According to r2SCAN, Hf₂PuCa₃N₆ (C2/m) has a Hf–N nearest-neighbor distance of 2.22 angstrom, a Pu–N nearest-neighbor distance of 2.33 angstrom and a Ca–N nearest-neighbor distance of 2.41 angstrom.
At the r2SCAN with HSE06 band edges level, a chlorine atom occupying an oxygen lattice site (Cl_O) in Pt₃ZnO₆ (Cmmm) (site 4j at 0 0.15 0.5, in equilibrium with the phases into which the crystal would decompose) (remark: further charges may be stable) shows a formation energy at the VBM for charge state +1 of 2.34 eV and a formation energy at the VBM for charge state 0 of 3.48 eV.
According to LDA, an antimony atom occupying a germanium lattice site (Sb_Ge) in Ni₅Ge₃ (P6₃/mcm) (1 in 12) (remark: doubtful: it includes the strain energy of another functional's geometry) has an energy of substitution of 1.17 eV.
At the r2SCAN level, AgBi2CuO2Se2 (P-4m2) shows a no of 3.504 and a n (E ∥ c) of 3.300.
According to r2SCAN+D3(BJ), a free-standing 2D crystal of GaInSe₂ (P3m1) (1 layer) has a cleavage energy of 0.25 J m⁻².
According to r2SCAN, Ag₄LaSr (Immm) has an ε1 at 633 nm of -9.4 and an ε″(633 nm) of 10.
According to PBEsol, Ba2RhZnSe6 (Fm-3m) (remark: doubtful) has a D(E) averaged from about 0.2 eV below to about 0.2 eV above EF of 1.174 states/eV per atom.
At the GFN1-xTB (tight binding) level, Ge₃Si₂C (P3m1) (+1.6% biaxial strain in the (11-20) plane) shows a volume per atom of 20.1 Å³/atom.
According to r2SCAN+rVV10 with HSE06 band edges, BaMg₂Sb₂(0001) deposited on Cs₂O(0001) has a band offset VBM(film) − VBM(substrate) of -0.575 eV and a band offset CBM(film) − CBM(substrate) of -1.68 eV.
According to r2SCAN, AlN (P42/mnm) has a heat capacity per unit mass at constant volume and 298 K of 0.728 kJ/(kg K).
According to r2SCAN, Al₂GaIn₂Sb₅ (R3m) has a crystallographic density Dx of 5.060 g cm⁻³, a nearest-neighbor distance averaged over all atoms of 2.698 angstrom, an a of 4.468 angstrom, a cell parameter along the c axis of 54.78 angstrom and an average of the 4 shortest interatomic distances from the Sb site of 2.738 angstrom.
According to r2SCAN, Pd₇Co(114) (I4/mmm) (terminated by Pd7Co over Pd7Co) has an E_surf of 1.56 J m⁻².
According to r2SCAN, GaFe₅ (Cmmm) has an electronic density of states at the Fermi level N(EF) of 0.52 per eV per atom.
According to r2SCAN, NpRa₆O₈ (Fm-3m) has a calculated bandgap of 0.00 eV.
At the r2SCAN+U+rVV10 level, NiS₂O₆ (R3) shows a distance to the convex hull of 133 meV per atom and a crystallographic density Dx of 3.23 g cm⁻³.
At the r2SCAN+D3(BJ)+SOC level, PdNbSi (Pnma) (+2% uniaxial strain along [100]) shows a volume per atom of 14.9 Å³/atom.
According to r2SCAN, TiRh4Pt4 (Cm) (remark: metallic, and in good metals electrons carry most of the heat) has a bulk-to-shear modulus ratio of 2.15, a longitudinal wave speed cL of 5.22 km s⁻¹, a shear wave velocity of 2.80 km s⁻¹, an average elastic wave velocity vm of 3.12 km s⁻¹, a TD of 381 K and an amorphous limit of the lattice thermal conductivity of 1.0 W/(m K).
At the r2SCAN level, WCo₂Si₃ (P-4m2) shows a volume per atom of 13.4 Å³/atom.
When AuBr (P42/ncm) is measured, the formation enthalpy is -14 kJ/mol (powder, 298.15 K, evaluated thermochemical table). At the r2SCAN level, P-aurous bromide shows an E_f of -0.17 eV per atom.
According to r2SCAN+D3(BJ), a free-standing 2D crystal of CdI2-type vanadium dibromide (1 layer) (remark: not the ground state) has a cleavage energy of 0.24 J m⁻².
According to r2SCAN, Na5Pr4Ge4O16F (I-4) (at 300 K) has a lattice contribution to the thermal conductivity of 1.2 W/(m K), a lattice thermal conductivity κ_pure of isotopically pure material of 1.2 W/(m K), a phonon thermal conductivity κph in grains of size 100 nm of 1.1 W/(m K), a lattice heat diffusivity of 0.51 mm²/s, an isochoric volumetric heat capacity of 2.37 MJ/(m³ K) and a heat-capacity-weighted anharmonic linewidth (% of frequency) of 4.9.
At the r2SCAN level, In₆Ni₄La (I-42m) shows an imaginary part of the dielectric constant due to interband transitions at 3 eV of 17 and an imaginary part of the dielectric constant due to interband transitions at 5 eV of 7.6.
According to r2SCAN, Y2ZnSn (P21/m) has a μ0M of 0.070 T and a spin polarization at the Fermi level of 20 %.
According to r2SCAN+rVV10 with HSE06 band edges, H vacancy in C10H6N2O4 (P-1) (site 2i at 0.07 0.11 0.45, in equilibrium with the phases into which the crystal would decompose) has an E_form (EF at midgap) of 0.33 eV.